Ca2Pd3Ge (R-3m); r2SCAN+rVV10; net spin moment: 0.00 μ_B/atom
CaMgBe4As4 (P-3m1); the study of doping limits (r2SCAN+rVV10, against HSE06's band edges); p-type Fermi level limit above Ev: -0.72 eV; n-type doping limit below the conduction band minimum: 0.46 eV
YCuAsI (P-3m1); a calculation of effective masses (r2SCAN on HSE06's structure, without spin-orbit coupling); largest principal effective mass of holes: 5.49 m_0; energy separation to the next band at the valence band maximum: 0.00 eV; smallest splitting between the lowest and next conduction bands near the conduction band minimum: 0.55 eV; minimum VB1–VB2 splitting over states near the VBM: 0.00 eV; larger of mean me* and mean mh* at the r²SCAN level: 1.72 m_0
3R-molybdenum disulfide (R3m); a calculation of effective masses (r2SCAN on HSE06+D3's structure, without spin-orbit coupling); effective hole mass mh* along the direction of smallest mass: 0.57 m_0; largest principal effective mass of holes: 0.90 m_0; energy separation to the next band at the valence band maximum: 2.51 eV; smallest splitting between the lowest and next conduction bands near the conduction band minimum: 0.92 eV; minimum VB1–VB2 splitting over states near the VBM: 2.37 eV; vs observed: MoS2 (2H, P63/mmc): hole mass = 0.8 m_e (in the basal plane, 20 K, ARPES)
ThAl2 (I41/amd); r²SCAN; atomic volume: 23.6 Å³ per atom; vs observed: ThAl2 (P6/mmm): volume = 23.13 Å³/atom (diffraction)
K2SnAs2S6 (P-3); r²SCAN; crystal density: 3.15 g/cm3; ΔE vs. competing phases: -25 meV per atom; cohesive energy of the solid: 3.31 eV per atom; vs observed: K2SnAs2S6 (phase not stated): density = 3.18 g/cm³ (calculated from X-ray cell)
CaGaI3 (Cmcm); r2SCAN+rVV10; net spin moment: 0.00 μ_B/atom
NaSrAs (P-62m); HSE06 with spin-orbit coupling; minimum direct gap minus fundamental gap from HSE06 with spin-orbit coupling: 0.00 eV; decrease in the HSE06 bandgap on including SOC: 0.05 eV
Ac2OsTe (Fm-3m); r²SCAN; heat of formation: -0.29 eV per atom
CAs2O5 (P213); r2SCAN+rVV10; calculated bandgap energy: 4.63 eV
dimanganese boride (Mn2B) (P-62m); r²SCAN; net spin moment: 0.61 μ_B/atom
Hf3W3C5N (P31m); PET-OMAD-S (machine-learned potential); polycrystalline shear modulus in the Voigt-Reuss-Hill approximation: 148.2 GPa; Young's modulus E in the Hill approximation: 376.4 GPa; highest Γ-point phonon frequency of the simulation cell: 724.9 cm⁻¹; enthalpy of mixing ΔH_mix from the P-6m2 end members HfWN2 and HfWC2: -41.69 meV per atom
ZrRu2Si2 (I4/mmm); GGA-PBE; atomic volume: 15.7 Å³ per atom
CaMg2Ag4 (I4/mmm); phonons alone in PBEsol, at 300 K; electron MFP at 300 K: 17.4 nm
KSr3GeCl3 (Pm-3m); HSEsol; heat of formation: -1.76 eV per atom
AuCu3-type YIn3 (Pm-3m); r²SCAN; softest optical mode frequency at q = 0 (negative if unstable): 91.45 cm⁻¹; λe-ph: 0.497; electronic MFP λe (T = 300 K): 9.419 nm
CuTeSeBr (P21/c); HSE; calculated bandgap energy: 1.82 eV
Al(SCN)S (C2/m); r2SCAN+rVV10; net spin moment: 0.00 μ_B/atom
LaPt (Cmcm); GGA-PBEsol; phonon-limited electrical resistivity at 300 K in the lowest-resistivity direction: 11.79 μΩ·cm; resistivity anisotropy ρ_max/ρ_min: 1.86; Ziman resistivity ρe-ph at T = 77 K: 3.40 μΩ·cm; phonon-limited TCR at 300 K: 0.34 % per K; Drude scattering time τ at 300 K: 10.8 fs; PBEsol plasma energy: 5.36 eV
Ti5Ru6Sb3 (R3m); r²SCAN; calculated bandgap energy: 0.00 eV
orthorhombic iron disulfide, uniaxial ε_[001] = +3%, ε⊥ = 0; GGA-PBEsol; ⟨dNN⟩: 2.200 Å; minimum first-shell distance around Fe: 2.200 Å; maximum distance from Fe to its first-shell neighbors: 2.243 Å
Ce2MgOs (P4/mmm); r²SCAN; crystal density: 8.45 g/cm3; cohesive energy of the solid: 4.53 eV per atom; DOS at EF: 1.62 per eV per atom
YLuO3 (P3m1), on the lattice of LaLuO3; SevenNet-0 (machine-learned potential); softest optical mode frequency at q = 0 (negative if unstable): 90.21 cm⁻¹
ThRu2 (Fd-3m), no spin; r2SCAN+rVV10; compression modulus: 190 GPa
MoTaCN (P4/mmm); GGA-PBE; heat of formation: -0.40 eV per atom
CeNF (R-3m); r2SCAN+rVV10; atomic volume: 14.3 Å³ per atom
vacancy-ordered double perovskite rubidium hafnium chloride; r2SCAN+rVV10; atomic volume: 28.0 Å³ per atom
La2NSeF (P3m1); r²SCAN (remark: without LO-TO splitting); highest Γ-point phonon frequency: 488 cm⁻¹
thallium tetrachloroaurate (TlAuCl4) (C2/c); r²SCAN; high-frequency relative permittivity: 4.15
K5Ag2Se2Cl3 (R-3m); HSE; calculated bandgap energy: 1.58 eV
cubic cadmium fluoride, (001) in-plane biaxial strain of +2.4%; GGA-PBEsol (remark: doubtful); harmonic average of the effective mass of holes over crystal directions: 2.659 m_0
Hf4In3C2Cl2 (P-3m1), wavelength: 633, thickness: 10; r2SCAN+rVV10; lowest of the three principal plasma energies: 0.30 eV; spectral reflectance at 633 nm: 52 %; −ε1/ε2 at 633 nm: 0.00; lightness in CIE L*a*b* colour space: 81; CIELAB red–green component: -4; b* color value (+ yellow, − blue): -6